Computed values

* TbSnGe (space group Cmcm): r2SCAN electron–phonon coupling constant λ 0.48, proportion of the total e-ph coupling strength λ carried by the three lowest-lying branches 26 %, superconducting Tc without 4f moments 0.74 K, SC transition temperature including gap anisotropy in the absence of 4f moments 0.80 K, McMillan Tc neglecting 4f magnetic moments 0.85 K, Tc (Allen-Dynes, no 4f moments) 0.86 K
* Zr3Ga5 (space group Cmcm): r2SCAN electron–phonon coupling constant λ 0.32, proportion of the total e-ph coupling strength λ carried by the three lowest-lying branches 18 %, superconducting transition temperature 0.00 K, anisotropic superconducting transition temperature 0.00 K, Sommerfeld constant γ including the electron-phonon factor (1 + λ) 8.5 mJ/(K² mol of formula units), density of states at the Fermi level for both spins 0.34 per eV per atom
* TbNiGe3 (space group Cmmm): r2SCAN electron–phonon coupling constant λ 0.44, proportion of the total e-ph coupling strength λ carried by the three lowest-lying branches 15 %, superconducting Tc without 4f moments 0.46 K, SC transition temperature including gap anisotropy in the absence of 4f moments 0.71 K, McMillan Tc neglecting 4f magnetic moments 0.52 K, Tc (Allen-Dynes, no 4f moments) 0.53 K
* La2Ni2Zn (space group Immm): r2SCAN electron–phonon coupling constant λ 0.77, proportion of the total e-ph coupling strength λ carried by the three lowest-lying branches 41 %, superconducting transition temperature 3.4 K, anisotropic superconducting transition temperature 3.7 K, superconducting transition temperature from the McMillan formula 3.6 K, Tc (Allen-Dynes) 3.8 K
* Ba2PdPtIn4 (space group Amm2): r2SCAN electron–phonon coupling constant λ 0.36, proportion of the total e-ph coupling strength λ carried by the three lowest-lying branches 28 %, superconducting transition temperature 0.00 K, anisotropic superconducting transition temperature 0.00 K, Sommerfeld constant γ including the electron-phonon factor (1 + λ) 10 mJ/(K² mol of formula units), density of states at the Fermi level for both spins 0.40 per eV per atom
* Nb2Sn (space group I4/mmm): PBEsol + SOC electron–phonon coupling constant λ 0.30, proportion of the total e-ph coupling strength λ carried by the three lowest-lying branches 34 %, superconducting transition temperature 0.00 K, anisotropic superconducting transition temperature 0.00 K, Sommerfeld constant γ including the electron-phonon factor (1 + λ) 4.4 mJ/(K² mol of formula units), density of states at the Fermi level for both spins 0.48 per eV per atom
* MgPdAgIn (space group F-43m): r2SCAN electron–phonon coupling constant λ 0.33, proportion of the total e-ph coupling strength λ carried by the three lowest-lying branches 49 %, superconducting transition temperature 0.00 K, anisotropic superconducting transition temperature 0.00 K, Sommerfeld constant γ including the electron-phonon factor (1 + λ) 3.6 mJ/(K² mol of formula units), density of states at the Fermi level for both spins 0.28 per eV per atom
* AlB2-type NbB2 (space group P6/mmm): r2SCAN electron–phonon coupling constant λ 0.81, proportion of the total e-ph coupling strength λ carried by the three lowest-lying branches 72 %, superconducting transition temperature 12 K, anisotropic superconducting transition temperature 13 K, superconducting transition temperature from the McMillan formula 14 K, Tc (Allen-Dynes) 14 K [experimental value: electron–phonon coupling constant 0.36 (polycrystal, by McMillan's formula, McMillan formula from calorimetric Tc and Debye temperature), superconducting temperature 0.62 K (AlB2 type)]
* Ca3Pd2Ga2 (space group Pbcm): PBEsol electron–phonon coupling constant λ 0.26, proportion of the total e-ph coupling strength λ carried by the three lowest-lying branches 9 %, superconducting transition temperature 0.00 K, anisotropic superconducting transition temperature 0.00 K, Sommerfeld constant γ including the electron-phonon factor (1 + λ) 9.2 mJ/(K² mol of formula units), density of states at the Fermi level for both spins 0.44 per eV per atom
* EuZn2As2 (space group P-3m1): PBEsol electron-phonon coupling strength in the minority spin channel 0.031, λtr (minority spin) 0.032
* ScCoC2 (space group P4/nmm): r2SCAN electron–phonon coupling constant λ 0.10, proportion of the total e-ph coupling strength λ carried by the three lowest-lying branches 17 %, superconducting transition temperature 0.00 K, anisotropic superconducting transition temperature 0.00 K, Sommerfeld constant γ including the electron-phonon factor (1 + λ) 1.2 mJ/(K² mol of formula units), density of states at the Fermi level for both spins 0.11 per eV per atom
* HfPdGa (space group P-62c): r2SCAN electron–phonon coupling constant λ 0.56, proportion of the total e-ph coupling strength λ carried by the three lowest-lying branches 38 %, superconducting transition temperature 1.1 K, anisotropic superconducting transition temperature 1.2 K, superconducting transition temperature from the McMillan formula 1.3 K, Tc (Allen-Dynes) 1.3 K
* CoPtO2 (space group R-3m): r2SCAN electron–phonon coupling constant λ 0.07, proportion of the total e-ph coupling strength λ carried by the three lowest-lying branches 97 %, superconducting transition temperature 0.00 K, anisotropic superconducting transition temperature 0.00 K, Sommerfeld constant γ including the electron-phonon factor (1 + λ) 0.83 mJ/(K² mol of formula units), density of states at the Fermi level for both spins 0.08 per eV per atom
* FePd8 (space group I4/mmm): PBEsol electron-phonon coupling strength in the minority spin channel 0.35, λtr (minority spin) 0.39
* Ni3PdSi4 (space group P21/m): r2SCAN electron–phonon coupling constant λ 0.29, proportion of the total e-ph coupling strength λ carried by the three lowest-lying branches 18 %, superconducting transition temperature 0.00 K, anisotropic superconducting transition temperature 0.00 K, Sommerfeld constant γ including the electron-phonon factor (1 + λ) 6.4 mJ/(K² mol of formula units), density of states at the Fermi level for both spins 0.27 per eV per atom
* antifluorite Rh2P: r2SCAN electron–phonon coupling constant λ 0.18, proportion of the total e-ph coupling strength λ carried by the three lowest-lying branches 60 %, superconducting transition temperature 0.00 K, anisotropic superconducting transition temperature 0.00 K, Sommerfeld constant γ including the electron-phonon factor (1 + λ) 2.5 mJ/(K² mol of formula units), density of states at the Fermi level for both spins 0.30 per eV per atom [experimental value: superconducting temperature 1.3 K (C1)]
* Y3ZrRh4 (space group P4/mmm): r2SCAN electron–phonon coupling constant λ 0.22, proportion of the total e-ph coupling strength λ carried by the three lowest-lying branches 37 %, superconducting transition temperature 0.00 K, anisotropic superconducting transition temperature 0.00 K, Sommerfeld constant γ including the electron-phonon factor (1 + λ) 11 mJ/(K² mol of formula units), density of states at the Fermi level for both spins 0.48 per eV per atom
* Rh3Si4 (space group Pnma): PBEsol electron–phonon coupling constant λ 0.23, proportion of the total e-ph coupling strength λ carried by the three lowest-lying branches 14 %, superconducting transition temperature 0.00 K, anisotropic superconducting transition temperature 0.00 K, Sommerfeld constant γ including the electron-phonon factor (1 + λ) 2.5 mJ/(K² mol of formula units), density of states at the Fermi level for both spins 0.12 per eV per atom
* Nb5Sb4 (space group I4/m): PBEsol + SOC electron–phonon coupling constant λ 0.30, proportion of the total e-ph coupling strength λ carried by the three lowest-lying branches 16 %, superconducting transition temperature 0.00 K, anisotropic superconducting transition temperature 0.00 K, Sommerfeld constant γ including the electron-phonon factor (1 + λ) 14 mJ/(K² mol of formula units), density of states at the Fermi level for both spins 0.51 per eV per atom [experimental value: superconducting temperature 8.6 K]
* SrLaAg2Ge2 (space group P-3m1): r2SCAN electron–phonon coupling constant λ 0.38, proportion of the total e-ph coupling strength λ carried by the three lowest-lying branches 28 %, superconducting transition temperature 0.12 K, anisotropic superconducting transition temperature 0.14 K, superconducting transition temperature from the McMillan formula 0.15 K, Tc (Allen-Dynes) 0.15 K
* Sc3PtAl3Ge2 (space group P-62m): PBEsol + SOC electron–phonon coupling constant λ 0.48, proportion of the total e-ph coupling strength λ carried by the three lowest-lying branches 23 %, superconducting transition temperature 1.2 K, anisotropic superconducting transition temperature 1.8 K, superconducting transition temperature from the McMillan formula 1.4 K, Tc (Allen-Dynes) 1.4 K
* BaPtSn3 (space group I4mm): PBEsol + SOC electron–phonon coupling constant λ 0.30, proportion of the total e-ph coupling strength λ carried by the three lowest-lying branches 29 %, superconducting transition temperature 0.00 K, anisotropic superconducting transition temperature 0.00 K, Sommerfeld constant γ including the electron-phonon factor (1 + λ) 4.9 mJ/(K² mol of formula units), density of states at the Fermi level for both spins 0.32 per eV per atom
* BaCa2Ag2Sn2 (space group R-3m): PBEsol + SOC electron–phonon coupling constant λ 0.13, proportion of the total e-ph coupling strength λ carried by the three lowest-lying branches 23 %, superconducting transition temperature 0.00 K, anisotropic superconducting transition temperature 0.00 K, Sommerfeld constant γ including the electron-phonon factor (1 + λ) 3.5 mJ/(K² mol of formula units), density of states at the Fermi level for both spins 0.19 per eV per atom
* NiPt (space group Pmma): PBEsol electron-phonon coupling strength in the minority spin channel 0.55, λtr (minority spin) 0.64